KAsS2 (R-3m) by r2SCAN+rVV10 -> computed band gap 1.29 eV
BiB2O4F (Cm) by DFT-HSE06 -> magnetic moment 0.00 μB per atom
CaSnO<sub>3</sub> (R-3) by r2SCAN+rVV10 -> magnetic moment 0.00 μB per atom
Gd(OH)<sub>3</sub> (P2<sub>1</sub>) by r2SCAN+rVV10 -> density 5.74 g/cm³, energy above competing phases 33 meV/atom, cohesive energy 4.91 eV/atom; vs experiment: Gd(OH)3 (P63/m): density 5.56 g/cm³
KF (Fm-3m), (001) face, 10.8 Å thin film by PBE0@PBE -> computed band gap 7.77 eV; vs experiment: bulk KF (rock salt, Fm-3m): band gap 10.8 eV (mostly low-temperature values)
MnH₃AsO₆ (P6₃) by r2SCAN+rVV10 -> formation energy -1.40 eV per atom
SO<sub>2</sub> (Aea2), gap: G0W0 by the Bethe-Salpeter equation (on r2SCAN's bands, from G0W0's gap) -> computed photon energy of the first bright exciton (counted from G0W0's gap) 3.69 eV
NiPt<sub>2</sub>Zn<sub>3</sub>Sn<sub>3</sub> (I-4m2) by DFT-r2SCAN -> density 9.89 g/cm³, energy above competing phases 33 meV/atom, cohesive energy 3.74 eV/atom, states at Fermi level 0.37 per eV per atom
Pd<sub>2</sub>Cu<sub>2</sub>Zn<sub>3</sub>Sn (Fmmm) by DFT-PBEsol -> volume 14.2 Å³ per atom
K4AuTlSn3 (Cc) by DFT-r2SCAN -> volume 38.0 Å³ per atom
Lu<sub>3</sub>Mn<sub>3</sub>Ga<sub>2</sub>Si (P-62m) by DFT-r2SCAN -> magnetic moment 0.00 μB per atom
ordered W<sub>2</sub>Ge<sub>0.5</sub>Si<sub>0.5</sub> (I422) by DFT-r2SCAN -> magnetic moment 0.00 μB per atom
La<sub>2</sub>Th<sub>2</sub>O<sub>4</sub>Te<sub>3</sub> (I4/mmm), temperature: 300 by Boltzmann equation in PET-MAD, on a structure that the potential relaxed and DFT didn't -> mean lattice thermal conductivity at 300 K by the Boltzmann equation in a learned potential 5.88 W/(m K), lattice thermal conductivity in its best direction at 300 K by the Boltzmann equation in a learned potential 8.30 W/(m K), lattice thermal conductivity in its worst direction at 300 K by the Boltzmann equation in a learned potential 1.04 W/(m K), ratio of the best direction's lattice thermal conductivity to the worst's at 300 K by the Boltzmann equation in a learned potential 7.96, mean lattice thermal conductivity with one isotope of each element at 300 K by the Boltzmann equation in a learned potential 6.02 W/(m K), mean width of the phonons, as a share of their frequency, at 300 K by the Boltzmann equation in a learned potential 1.2 %
wurtzite ZnO, (0001)-plane biaxial strain: -2.25% by DFT-PBE -> electron effective mass 0.14 electron masses; vs experiment: unstrained ZnO (hexagonal (C6v), P63mc): electron mass 0.28 m_e (single crystal)
CaAg<sub>2</sub>O<sub>4</sub> (I4<sub>1</sub>/a) by DFT-HSE06 -> computed least direct gap 2.70 eV, density 5.97 g/cm³, energy above competing phases 64 meV/atom
Cs<sub>2</sub>Mn<sub>3</sub>Te<sub>4</sub> (Ibam) by DFT-r2SCAN -> magnetic moment 0.00 μB per atom
baddeleyite-type TiO<sub>2</sub> (P2<sub>1</sub>/c), (100) face, 14.1 Å thin film by DFT-PBE -> surface electron affinity 5.33 eV; vs experiment: TiO2 (rutile, P42/mnm): surface electron affinity 4 eV
RaThBr<sub>6</sub> (R-3) by r2SCAN+rVV10 -> density 5.72 g/cm³, energy above competing phases 60 meV/atom, cohesive energy 4.23 eV/atom
InTe (P6<sub>3</sub>/mmc), isolated sheet, 1L nanosheet by DFT-HSE06 -> computed smallest direct gap 2.318 eV; vs experiment: InTe (P63/mmc): band gap 2.1 eV (film, 1 layer, scanning tunnelling spectroscopy)
CoAlF6 (R-3), no spin by DFT-r2SCAN -> density 4.05 g/cm³, cohesive energy 4.66 eV/atom
NbGeSb (P4/nmm) by r2SCAN+rVV10 -> computed band gap 0.00 eV
CsLuF<sub>4</sub> (P4/mbm) by r2SCAN+rVV10 -> volume 19.2 Å³ per atom
BaRhIrP<sub>2</sub> (I-4m2) by DFT-r2SCAN -> phonon-limited resistivity at 300 K 34.7 μΩ cm
TiFe<sub>6</sub>Zn<sub>2</sub>Ga<sub>4</sub> (Immm) by DFT-r2SCAN -> largest atomic moment 2.55 μB, magnetisation 0.00 T, size of the spin polarisation at Fermi level 0.0 %, lead of parallel spins over the best other order -8 meV per magnetic atom
Y<sub>2</sub>C (R-3m), under 1.5 GPa pressure by DFT-PBE -> volume 22.5 Å³ per atom; vs experiment: Y2C (R-3m) at ambient pressure: volume 22.71 Å³/atom (diffraction)
Hf<sub>3</sub>Be (P6<sub>3</sub>/mmc) by DFT-PBE (remark: doubtful: it includes the strain energy of another functional's geometry) -> energy of mixing from Be and Hf in the P63/mmc structure 134.8 meV/atom
PtCu (I4<sub>1</sub>/amd) by DFT-PBEsol -> resistivity times mean free path, ρλ (along c) 10.48 10⁻¹⁶ Ω m²
CaPd2Ge2 (P4/nmm) by DFT-r2SCAN -> share of sunlight that a flat surface absorbs 30 %, plasmonic quality −ε1/ε2 at 633 nm 1.12, reflectance at 633 nm 72 %, transmittance of daylight through a film 10 nm thick 42 %, contrast of the reflectance between polarisations at 633 nm 1 points
MnU<sub>2</sub>O<sub>6</sub> (I4/mmm) by r2SCAN+U -> largest atomic moment 4.39 μB, magnetisation 0.74 T, lead of parallel spins over the best other order 9 meV per magnetic atom
2H-AgFeO2 (P63/mmc) by G0W0@HSE06 -> least direct gap within one spin by G0W0 from HSE06 3.04 eV, splitting of the conduction edge between the spins by G0W0 from HSE06 0.00 eV, band gap by G0W0 from HSE06 2.96 eV, splitting of the valence edge between the spins by G0W0 from HSE06 0.00 eV; vs experiment: AgFeO2 (3-layer polytype, R-3m): optical gap 1.82 eV (powder, diffuse reflectance)
wurtzite BN, strained +2.25% in shear between [11-20] and [0001] by DFT-PBEsol -> hole mass (harmonic mean over directions) 0.686 m_e, energy relative to the unstrained cell 3.099 meV/atom, shear stress 7.487 GPa
CaSn<sub>2</sub>Sb<sub>2</sub> (P-3m1) by DFT-PBEsol -> volume 30.9 Å³ per atom